r2SCAN with spin–orbit coupling gives Cs<sub>2</sub>SiTeSeS in #12 a valence spin splitting of 0.00 meV, a valence spin splitting coefficient α of 0.00 eV Å, a conduction spin splitting of 0.00 meV and a conduction spin splitting coefficient α of 0.00 eV Å.
HSEsol predicts that the MnSc<sub>2</sub>MgO<sub>6</sub>(11-20) surface in #148 (10.5 Å thick layer) has a theoretical band gap of 2.95 eV.
r2SCAN gives wolframite-type MgWO4 in P2/c (+2.25% shear strain between [100] and [010]) a lowest optical phonon at the zone centre (negative if imaginary) of 98.43 cm⁻¹, a mean electronic relative permittivity of 4.096 and a long-wavelength refractive index (mean over directions) of 2.024. In experiments on unstrained MgWO4 (P2/c), the refractive index is 2.016 (at 1064 nm, middle principal value, prisms).
PBEsol predicts that a neutral Pd monovacancy (next to 10 Mg) in Pd<sub>3</sub>Mg<sub>9</sub>Sr in #2 (26-atom supercell, elemental reference states) has a formation energy of 2.27 eV.
r2SCAN gives the 119Sn Mössbauer spectrum of Ba2AgIn4Sn3 in P-4m2 a mean isomer shift against CaSnO3 or SnO2 of 2.13 mm/s.
mBEEF gives Nb<sub>4</sub>VN<sub>5</sub> in #187 a volume of 10.3 Å³/atom.
r2SCAN predicts that Co<sub>3</sub>MoW<sub>2</sub> in #25 ((010) plane strained biaxially by -2.4%) has a longest distance from Mo to its first shell of neighbours of 2.858 Å and a strain normal to the (010) plane of 3.550 %.
r2SCAN+rVV10 predicts that a Gd<sub>2</sub>O<sub>3</sub> (110) [Ia-3]/MgO (100) [Fm-3m] stack has a work of separation of 0.94 J/m², a shortest distance across of 2.11 Å and an interface dipole of -0.50 eV.
r2SCAN+rVV10 shifted to the HSE06 gap predicts that C<sub>14</sub>H<sub>14</sub>Cl<sub>2</sub>CoN<sub>4</sub> in #4 has an onset of direct absorption at 1 per μm of 4.42 eV, a theoretical onset above band gap of 0.05 eV, an onset of direct absorption at 10 per μm of 6.02 eV, a direct absorption at 589 nm of 0.00 per μm and an efficiency of an ideal solar cell 0.5 μm thick by direct absorption of 0.0 %.
r2SCAN+U+rVV10 gives Fe(CF3SO3)2·6H2O in P-1 a net magnetic moment of 0.11 μB/atom.
r2SCAN+U predicts that Mn<sub>2</sub>GdRaO<sub>5</sub> in #123 has a states at the Fermi level of 0.085 per eV per atom.
mBJ gives Ni2In-type SrF<sub>2</sub> an onset of strong absorption (10 per μm) of 9.380 eV, a reflectance at 589 nm of 3.485 %, a refractive index at 589 nm of 1.459, an extinction coefficient at 589 nm of 0.000, a refractive index at 193 nm of 1.541 and an extinction coefficient at 193 nm of 0.000. As measured, SrF2 (8-coordinated Sr) has a refractive index of 1.435 (at 589 nm).